Calculated properties

film of P4$_{2}$/nmc zirconia(001) on R$\bar{3}$m cadmium cyanamide (01$\bar{1}$2), coincidence cell 2 by r2SCAN+rVV10 with HSE06 band edges → valence offset (film less substrate) -2.12 eV, conduction offset (film less substrate) -0.0286 eV
orthorhombic perovskite strontium stannate (space group No. 62) by r²SCAN → field gradient Vzz (Sr) -4.73 ×10²¹ V/m², field gradient's asymmetry (Sr) 0.67, quadrupole coupling size (Sr) 34.9 MHz, highest NQR line (Sr) 5.60 MHz, field gradient Vzz (Sn) 0.74 ×10²¹ V/m², field gradient's asymmetry (Sn) 0.07 [lab value: field gradient asymmetry 0.73 (for Sr, by nuclear magnetic resonance), quadrupole coupling 31.6 MHz (for Sr, for ⁸⁷Sr, by nuclear magnetic resonance)]
Sr3Ge2N2 (space group P21/m) by r2SCAN + SOC (remark: The undoped crystal's own electrons and holes change the coefficient by 10 μV/K or more up to 10²¹ per cm³ at 300 K, up to 10²¹ at 600 K and up to 10²¹ at 900 K, and the second set's often at heavier doping and lower temperature too. Those values, of which some even have their sign reversed, hang on the overlap, and on giving electrons and holes the same relaxation time. r2SCAN can close a real gap. HSE06 gives these bands no gap) → undoped conductivity over relaxation time (300 K) 110 ×10¹⁸ per Ω m s, undoped conductivity over relaxation time (600 K) 110 ×10¹⁸ per Ω m s, undoped conductivity over relaxation time (900 K) 110 ×10¹⁸ per Ω m s
triclinic CaSi$_{2}$O$_{5}$ by DD-r2SCANH → calculated widest gap near the Fermi level 8.888 eV, calculated gap between filled and empty levels 8.888 eV
Na3Ce2AcTe6 (space group C2/m) by r2SCAN+rVV10 → mean Bader basin volume (Na) 10.4 Å³, mean Bader basin volume (Ce) 22.9 Å³, mean Bader basin volume (Ac) 27.1 Å³, mean Bader basin volume (Te) 51.5 Å³
Mn2 S4 Zn1 (111) surface (space group No. 227), terminated by a half layer of Mn, with Zn beneath by r²SCAN → tensile surface stress averaged over directions -0.3 N/m
magnesium pyroarsenate (Mg$_{2}$As$_{2}$O$_{7}$) (space group No. 2) by GGA-PBEsol (remark: doubtful) → hole mass (harmonic mean over directions) 4.070 m_e
Ca3 Li1 O6 Ru1 (space group No. 167) by r²SCAN → bulk modulus 114 GPa
Rh7Sn3 (space group C2/m) by r²SCAN → volume 15 Å³/atom
CeCo(PO4)2 (space group C2/m) by r2SCAN+U → energy above hull 52 meV/atom, density 4.33 g/cm³
Na1 Nb1 O2 (space group No. 194) by r²SCAN → Fröhlich coupling α of the electrons 0.69, binding of the electrons' large polaron 42.5 meV, Fröhlich coupling α of the holes 0.57, binding of the holes' large polaron 34.9 meV, mass of the holes' large polaron 0.770 mₑ
Bi3 In5 (space group No. 65) by r2SCAN+rVV10 → width of hyperbolic range 0.00 eV, mean interband ε2 from 800 to 2500 nm 85
Cr2 Na3 S6 Ti1 (space group No. 12) by r2SCAN + SOC → orbital moments (spins along b, Cr) -0.018 μB, orbital moments (spins along b, Ti) -0.018 μB, orbital moments (spins along [1 0 −0.04], Cr) -0.019 μB, orbital moments (spins along [1 0 −0.04], Ti) -0.019 μB
rock-salt manganese selenide (100) surface, MnSe-terminated, with MnSe beneath by r²SCAN → tensile surface stress averaged over directions 1.6 N/m
Be5 Pt1 (space group No. 216), electrons by HSE06 + SOC → highest power factor over relaxation time (300 K) 27 ×10¹⁰ W/(m K² s), highest power factor over relaxation time (600 K) 69 ×10¹⁰ W/(m K² s), highest power factor over relaxation time (900 K) 110 ×10¹⁰ W/(m K² s)
Al9 Pd2 Sr3 (space group No. 71) by r²SCAN → colour CIELAB (L*) 80, colour CIELAB (a*) 1, colour CIELAB (b*) 1, colour CIELAB (C*) 2
kesterite Ag$_{2}$ZnSnTe$_{4}$, 119Sn Mössbauer spectrum by r2SCAN+rVV10 → isomer shift against CaSnO3 or SnO2 (Sn) 1.95 mm/s, quadrupole splitting (Sn) 0.03 mm/s, field gradient Vzz (Sn) -0.39 ×10²¹ V/m², field gradient's asymmetry (Sn) 0.00
La8RuIn2 (space group C2/m) by r²SCAN → unscreened plasma energy of free electrons 2.25 eV, least unscreened plasma energy over polarisations 1.92 eV, lowest plasmon 11.10 eV, plasmonic quality −ε1/ε2 at 633 nm 0.14, sunlight absorbed by an opaque piece 38 %, daylight through a 10 nm film 19 %
KTlO2 (space group R-3m), Sn on Tl's site by HSE (remark: further charges may be stable) → transition level above valence band (+1/0) 2.05 eV, transition level below conduction band (+1/0) 0.03 eV
Ra3Tc2O8 (space group R-3m) by HSE → calculated band gap 2.7 eV
Pt2GaGe3 (space group Pn-3m), (211) surface by r²SCAN → surface energy 1.0 J/m2
Mg3 N6 Nb1 Zr2 (space group No. 12) by r²SCAN (remark: metallic, and in good metals electrons carry most of the heat) → bulk over shear modulus 1.40, longitudinal sound speed 8.51 km/s, transverse sound speed 5.14 km/s, mean sound speed 5.68 km/s, Debye temperature 759 K, minimum lattice thermal conductivity 2.1 W/(m K)
Cr1 H1 O8 Se3 (space group No. 14) by r2SCAN+U → distance to the next valence band of its spin 0.00 eV
WC on GaP(110) by r²SCAN → interface energy 2.28 J/m²
Ge1 Li2 Mo1 N4 (space group No. 82), (001) biaxial strain, ε = -1% by PET-OMAD-S (machine-learned potential) → lowest optical phonon at the zone centre (negative if imaginary) 238.5 cm⁻¹
As1 La1 S3 (010) surface (space group No. 33), S-terminated, with 2 S beneath, from the bulk band edges by HSE → surface electron affinity 4.2 eV
Co1 Ir4 Rh5 (space group No. 123) by r²SCAN → magnetic moment 0.0 μB/atom
BaCuScSe3 (space group P21/m) by r2SCAN+rVV10 → distance to the next valence band 0.21 eV
Pt2 Sn3 Sr3 (space group No. 12) by r²SCAN → unscreened plasma energy of free electrons 3.33 eV, least unscreened plasma energy over polarisations 2.68 eV, lowest plasmon 11.53 eV, plasmonic quality −ε1/ε2 at 633 nm 0.24, sunlight absorbed by an opaque piece 43 %, daylight through a 10 nm film 37 %
As1 Bi1 Se3 (space group No. 11), electrons by r2SCAN + SOC (remark: The undoped crystal's own electrons and holes change the coefficient by 10 μV/K or more up to 10¹⁹ per cm³ at 600 K and up to 10²⁰ at 900 K, and the second set's often at heavier doping and lower temperature too. Those values hang on the gap, and on giving electrons and holes the same relaxation time. r2SCAN usually makes a gap too narrow. HSE06 gives these bands a gap of 0.67 eV) → Seebeck coefficient at 600 K (doping 1e+18 per cm³) -227 μV/K, Seebeck coefficient at 600 K (doping 1e+19 per cm³) -340 μV/K, Seebeck coefficient at 600 K (doping 1e+20 per cm³) -186 μV/K, Seebeck coefficient at 600 K (doping 1e+21 per cm³) -88 μV/K
Hf3 Te2 (space group No. 139), dilute Au solute by r2SCAN+rVV10 (remark: it replaces Te) → heat of solution at saturation 1.35 eV, change of volume -7.4 Å³ per solute atom
Heusler Ru$_{2}$MnSi by r²SCAN → states at the Fermi level per eV per atom of its element (Ru 4d) 0.62, states at the Fermi level per eV per atom of its element (Mn 3d) 0.53, states at the Fermi level per eV per atom of its element (Si 3p) 0.074